crystal  symmetry  case  measured  method  remark  highest zone-center phonon frequency [cm⁻¹]
AuCu3-type Tl3Y  Pm-3m, cubic  -  -  DFT-PBEsol  without LO-TO splitting  128
Ag2POF5  Imm2, orthorhombic  -  -  DFT-HSE06  without LO-TO splitting  952
Mg2GaO2(BO3)  Pbam  -  -  DFT-r2SCAN  without LO-TO splitting  1377
Ag2NaKC4N4  P2/m, monoclinic  P = 8 GPa  -  PET-OMat-S (machine-learned potential)  without LO-TO splitting  2195
NiTi2Si2  P4/mbm, tetragonal  -  -  DFT-PBEsol  without LO-TO splitting  479
Ir5W  Cmmm, orthorhombic  -  -  DFT-HSE06  without LO-TO splitting  225
TiPTe  Immm, orthorhombic  lattice fixed to that of TiPSe  -  DFT-PBEsol  without LO-TO splitting  446
GaOsNbBe  F-43m, cubic  -  -  PET-MAD-S 1.6+D3(BJ) (machine-learned potential)  without LO-TO splitting  270
TiCuAl3  P3m1  -  -  PET-MAD-S 1.6 (machine-learned potential)  without LO-TO splitting  378
KAuI4O12  C2, monoclinic  -  -  DFT-r2SCAN  without LO-TO splitting  816
Au6Rb2Se3S  Cm, monoclinic  -  -  PET-MAD-S 1.6 (machine-learned potential)  without LO-TO splitting  327
MgCl2·H2O  Pnma, orthorhombic  -  -  r2SCAN+rVV10  without LO-TO splitting  3659
Pb3Fe2Mn  Cmmm, orthorhombic  -  -  DFT-HSE06  without LO-TO splitting  218
ZnMg3STeSe2  Amm2, orthorhombic  -  -  vdW-DF2  without LO-TO splitting  307
Al5Sb3Se3  Pmm2, orthorhombic  -  -  DFT-PBEsol  without LO-TO splitting  403
AuIn3As2Te2  P-4m2  at 2 GPa  -  PBEsol+D4  without LO-TO splitting  223
gamma-TaNO  -  -1.5% strain applied along the [001] axis  unstrained TaNO (P21/c): highest zone-centre phonon 835 cm⁻¹ (powder, Raman at ambient conditions)  DFT-PBEsol  without LO-TO splitting  951
LiInI4O12  P-1, triclinic  -  -  r2SCAN+rVV10  without LO-TO splitting  832
Hg2Mg2SSe3  P3m1, trigonal  -  -  DFT-r2SCAN  without LO-TO splitting  351
Sn6Au2NiPd  P21/c, monoclinic  -  -  MACE-MPA-0 (machine-learned potential)  without LO-TO splitting  205
CdCu2SiS4  Pmn21, orthorhombic  -  -  r2SCANh  without LO-TO splitting  530
Cu2LuLaO2Se2  P4mm, tetragonal  ε_biax = -1% in the (100) plane  -  r2SCAN+D4  without LO-TO splitting  505
ordered In0.6Al0.4As  R3m, rhombohedral  P = 1 GPa  -  SevenNet-l3i5+D3(BJ) (machine-learned potential)  without LO-TO splitting  352
CoTi4P  I422, tetragonal  -  -  DFT-PBEsol  without LO-TO splitting  409